Calculated properties

Within DFT-LDA, ScMnPb in P4/nmm (remark: without LO-TO splitting) is found to have a maximum zone-center phonon frequency (no LO-TO splitting) of 238 cm⁻¹.

Ta on Zr's site next to interstitial O in monoclinic ZrO2 in P21/c was studied in HSE (remark: Ta_Zr–O_i(-2) is lower with its parts further apart), where its double acceptor level (1−/2−) above Ev equals 4.93 eV and its double acceptor level (1−/2−) below Ec equals 0.28 eV.

Within r2SCAN shifted to the HSE06 gap, Li3Bi2NpSe6 in C2/m, No. 12 is found to have a static refractive index n(0) of 2.89, an optical dielectric constant of 8.36, a refractive index at 589 nm of 3.19, a birefringence in the long-wavelength limit of 0.090, a birefringence at 589 nm of 0.116 and an energy at which direct absorption first reaches 1 per micrometre of 2.56 eV.

Within optB88-vdW, rocksalt ScSe (+1.5% biaxial strain in the (110) plane) is found to have a cell volume per atom of 20.8 Å^3/atom. Experimentally, unstrained ScSe (Fm-3m) has a volume of 20.09 Å³/atom (diffraction).

P-type carriers in ordered Hg0.5Zn0.5Te in P-4m2, No. 115 was studied in HSE06 + spin-orbit coupling, where its (PF/τ)_max (300 K, abs(S) ≥ 100 μV/K) equals 4.6 ×10¹⁰ W/(m K² s).

Ti3N2O3 in Cmcm, No. 63 was studied in GGA-PBEsol, where its minimum optical phonon frequency ω_min at the Γ point (imaginary modes negative) equals 128.0 cm⁻¹, its direction-averaged lattice contribution to the thermal conductivity at 300 K equals 9.503 W/mK and its isotropic average of the lattice thermal conductivity tensor at 300 K in the absence of isotopic disorder equals 9.533 W/mK.

the interface between CuZn(110) and delafossite-type CuAlO2(01−12) was studied in r2SCAN+rVV10 with HSE06 band edges, where its electron injection barrier equals 1.92 eV.

A two-dimensional structure of ordered NiSe1.5S0.5 was studied in HSE, where its computed largest eigenvalue gap in the neighborhood of the Fermi level equals 0.498 eV and its computed electronic gap between occupied and empty levels equals 0.498 eV.

Within r²SCAN, Ca2ZrSi4O12 in P21/m (at 300 K) is found to have an a-axis lattice thermal conductivity of a single 100 nm grain of 1.7 W/mK, a κL along b in a single 100 nm grain of 1.7 W/mK and a c-axis κph within one 100 nm crystallite of 1.8 W/mK.

Within r2SCAN+rVV10 shifted to the HSE06 gap, C20H6F10N2 in P-1 is found to have a computed onset–gap separation (E_onset − E_gap) of 0.11 eV, an energy at which direct absorption first reaches 10 per micrometre of 2.64 eV, a coefficient of direct absorption for 589 nm light of 0.00 per μm and a limiting efficiency of a 0.5-micrometre-thick solar cell based on the direct absorption spectrum of 9.4 %.

Bi2MgHfO6 in P21/c, No. 14 was studied in r²SCAN, where its electron effective mass mn* (density of states) equals 0.79 m_e, its effective density of states in the conduction band at 300 K equals 1.8e+19 cm^-3, its energy separation to the next conduction band equals 0.06 eV, its hole mass equals 2.1 m_e, its density of states effective mass of holes equals 5.8 m_e and its effective density of states in the valence band at 300 K equals 3.5e+20 cm^-3.

Sc3ZrNi4 in R-3m, No. 166 was studied in r²SCAN, where its volume-specific absorption cross-section σ_abs/V of a small sphere in H₂O (400–700 nm) equals 18 μm²/μm³ and its volume-specific absorption cross-section σ_abs/V of a small sphere in H₂O (700–1350 nm) equals 9.7 μm²/μm³.